First-principles data

Crystal, Symmetry, System, Functional, Remark, Result, experiment
Zn3S2Te, P6_3mc, -, PBEsol, -, cell volume per atom 21.9 A^3/atom, -
P-3m1 Sb2Te (0001) on R-3m Bi2Se3 (0001), -, -, r2SCAN+rVV10, this method failed a lab check: work of separation, work of separation 0.39 J/m^2, -
HfRuGa, P-62m, -, r2SCAN, -, principal EFG component V_zz at the Hf site 8.05 ×10²¹ V/m²; Hf quadrupolar asymmetry parameter η_Q 0.40; magnitude of the Hf quadrupole coupling constant 656 MHz; highest zero-field quadrupole resonance frequency of the Hf nuclei 138 MHz; principal EFG component V_zz at the Ga site 4.98 ×10²¹ V/m²; Ga quadrupolar asymmetry parameter η_Q 0.45, -
dihafnium nitride, P-3m1, -, PBEsol, -, frequency of the lowest Γ-point optical mode (negative values denote imaginary frequencies) 113.2 cm⁻¹; 300 K lattice-scattering resistivity in the basal plane 46.94 μΩ-cm; phonon-limited resistivity along the c axis at room temperature 38.29 μΩ-cm; electron-phonon coupling constant λ 0.654; electron mean free path λ (300 K) 2.721 nm, -
Y6Fe2Cu, Immm, -, r2SCAN, -, Fermi-level density of states 0.99 per eV per atom, -
Rb3YSb2O6, P-3m1, -, r2SCAN, -, nearest-neighbour Sb–O distance 1.94 Å; nearest-neighbour Y–O distance 2.27 Å; nearest-neighbour Rb–O distance 3.01 Å, -
Hf4C2BiS, P-6m2, -, r2SCAN, -, Fermi-level density of states 0.28 per eV per atom, -
Rb3Sc3US8, R-3m, -, r2SCAN+rVV10, -, ΔE_hull 4 meV/atom; cohesive energy E_c 5.03 eV per atom; crystallographic density D_x 3.75 g/cm³; energy of formation including the spin-orbit interaction -1.981 eV per atom, -
Na2LiGaAs2, Cmce, -, r2SCAN, -, highest phonon frequency ω_max 393 cm⁻¹; average phonon frequency 177 cm⁻¹; T_D derived from the average phonon frequency 340 K; largest phonon DOS gap 79 cm⁻¹; energy of zero-point lattice vibrations 33.0 meV/atom; c_v at 298 K 0.511 J/(g K), -
P4/mmm Sr2Nb5O9 (001) on P6_3/m Si3N4 (10-10), -, -, r2SCAN+rVV10, -, shortest interatomic distance across the interface 1.63 Å; interface dipole -2.99 eV, -
ZrFeCoGa, F-43m, -, r2SCAN, -, nearest-neighbour Fe–Ga distance 2.64 Å; nearest-neighbour Zr–Co distance 2.64 Å, -
Sr2PtAu3, Pmm2, -, r2SCAN, -, N(E_F) with SOC 0.34 per eV per atom, -
SrAgCrF6, P2_1/c, -, r2SCAN+U, -, enthalpy of formation -3.06 eV per atom, -
Pm-3m YbPd (111) on I4/mcm CuAl2 (110), -, -, r2SCAN+rVV10, -, work of separation 3.17 J/m^2; shortest interatomic distance across the interface 2.57 Å, -
Sr2P2S6, P2_1/c, Sr(3d5/2) photoemission peak, HSE06, -, binding energy below the valence band edge 131.21 eV, -
TlSbP2S6, P2_1, -, r2SCAN+rVV10, -, Tl 6s PDOS per atom integrated over occupied states 2.0; VBM-referenced center of mass of the occupied Tl 6s partial DOS -3.57 eV; Tl 6p PDOS per atom integrated over occupied states 0.9; Sb 5s PDOS per atom integrated over occupied states 1.9; VBM-referenced center of mass of the occupied Sb 5s partial DOS -8.00 eV; Sb 5p PDOS per atom integrated over occupied states 2.3, -
Ag2ICl2, Immm, -, r2SCAN+rVV10, -, nearest-neighbour Ag–Cl distance 2.56 Å; nearest-neighbour Ag–I distance 2.83 Å, -
YNi6As4, P-6m2, -, r2SCAN, -, spectral reflectance R(λ) at 450 nm 42 %; spectral reflectance R(λ) at 550 nm 44 %; spectral reflectance R(λ) at 633 nm 46 %; spectral reflectance R(λ) at 650 nm 46 %, -
Zr4Cu2In5, P2/m, -, r2SCAN, -, cell volume per atom 20.4 A^3/atom, -
Ag2SnSb, Fm-3m, -, r2SCAN, -, frequency of the lowest Γ-point optical mode (negative values denote imaginary frequencies) 62.96 cm⁻¹, -
Ru2NiAl3, P4/mmm, +1.6% uniaxial strain along [001], r2SCAN, -, cell volume per atom 12.9 A^3/atom, -
C11H17N3O4S, P-1, -, r2SCAN+rVV10, -, nearest-neighbour C–S distance 1.70 Å, -
Mn3Co2RhAs3, Amm2, -, r2SCAN + spin-orbit coupling, -, spin contribution to the magnetization 0.91 T, -
Pnma Ni2Si(001) on Fm-3m TiC(100), -, -, r2SCAN+rVV10, -, work of separation 3.07 J/m^2; shortest interatomic distance across the interface 1.85 Å; work function of the film minus that of the substrate 0.0345 eV, -
Si0.5B0.22Li0.18Al0.1O1.57 glass, -, -, r2SCAN+rVV10, a learned potential made the glass, longitudinal acoustic velocity 5.48 km/s; transverse sound velocity 3.16 km/s, -
ordered Mg0.5Cd0.5GeAs2, I-4, uniaxially strained by +2% along [100], HSE06, without LO-TO splitting, highest-frequency Γ mode without LO–TO splitting 292 cm⁻¹, -
ordered ZnSn0.5Si0.5As2, I-4, hole transport, r2SCAN + spin-orbit coupling, "The undoped crystal's own electrons and holes change the coefficient by 10 μV/K or more up to 10¹⁸ per cm³ at 900 K, and the second set's often at heavier doping and lower temperature too. Those values hang on the gap, and on giving electrons and holes the same relaxation time. r2SCAN usually makes a gap too narrow. HSE06 gives these bands a gap of 1.31 eV", Seebeck coefficient α for a doping density of 1e+18/cm³ at room temperature 449 μV/K; Seebeck coefficient α for a doping density of 1e+19/cm³ at room temperature 263 μV/K; Seebeck coefficient α for a doping density of 1e+20/cm³ at room temperature 118 μV/K; Seebeck coefficient α for a doping density of 1e+21/cm³ at room temperature 45 μV/K, -
K3CePu3Se8, R-3m, -, r2SCAN+rVV10, -, site-resolved magnetic moment (Ce) 0.68 μB; site-resolved magnetic moment (Pu) 4.70 μB, -
D022 VPt3, I4/mmm, -, r2SCAN, -, magnetization M 0.00 Bohr magnetons per atom, "saturation moment per atom = 0.025 μB (4.2 K, high-field magnetization to 150 kOe)"
YGaCO, R-3m, keeping the YAlCO lattice, SG4, -, calculated min. direct gap 1.671 eV, -
ordered Ga0.75Al0.25Sb(110) slab, P-43m, "top layer GaAlSb2, then Ga2Sb2, from the bulk band edges", r2SCAN+rVV10, -, valence band maximum below the vacuum level 4.76 eV, -
Y6BiP2Se3, C2/m, -, r2SCAN+rVV10, -, N(E_F) with SOC 0.32 per eV per atom, -